{"formula": "As2 Cd1 K4", "sg": "R-3m", "xc": "DFT (r2SCAN)", "cell volume per atom [Å³ per atom]": 38, "experimental value": "volume = 38.42 Å³/atom (diffraction)"}
{"formula": "CeNd2TiO7", "sg": "Cmc21", "xc": "DFT (r2SCAN)", "cell volume per atom [Å³ per atom]": 14}
{"formula": "Br4 Cs2 Mg1", "sg": "P2_1/m", "xc": "HSEsol", "cell volume per atom [Å³ per atom]": 40}
{"formula": "ordered In0.25Al0.75P", "sg": "R3m", "xc": "GFN1-xTB (tight binding)", "cell volume per atom [Å³ per atom]": 23}
{"formula": "shandite Ni3Sn2S2", "xc": "DFT-PBEsol", "cell volume per atom [Å³ per atom]": 16, "experimental value": "volume = 16.25 Å³/atom (diffraction)"}
{"formula": "dilithium metasilicate (Li2SiO3)", "sg": "C2/m", "xc": "r²SCAN0", "cell volume per atom [Å³ per atom]": 7, "experimental value": "Li2SiO3 (Cmc21): volume = 9.83 Å³/atom (298 K, diffraction)"}
{"formula": "anhydrous lithium hydroxide (LiOH)", "sg": "P4/nmm", "xc": "rev-vdW-DF2", "cell volume per atom [Å³ per atom]": 9, "experimental value": "volume = 9.08 Å³/atom (diffraction)"}
{"formula": "Cd1 O6 Rb2 Se2", "sg": "R-3m", "xc": "hybrid DFT (HSE06)", "cell volume per atom [Å³ per atom]": 17, "experimental value": "volume = 17.07 Å³/atom (298 K, diffraction)"}
{"formula": "Ag2 Cs2 Te4 Zr1", "sg": "C222", "xc": "DFT (r2SCAN)", "cell volume per atom [Å³ per atom]": 38, "experimental value": "volume = 35.74 Å³/atom (diffraction)"}
{"formula": "hcp yttrium", "sg": "P6_3/mmc", "xc": "DFT-PBEsol", "cell volume per atom [Å³ per atom]": 31, "experimental value": "volume = 33.18 Å³/atom (diffraction)"}
{"formula": "ThZrCl8", "sg": "I-4", "xc": "r²SCAN+rVV10", "cell volume per atom [Å³ per atom]": 24}
{"formula": "Al1 C1 V3", "sg": "Pm-3m", "xc": "DFT-PBEsol", "cell volume per atom [Å³ per atom]": 12}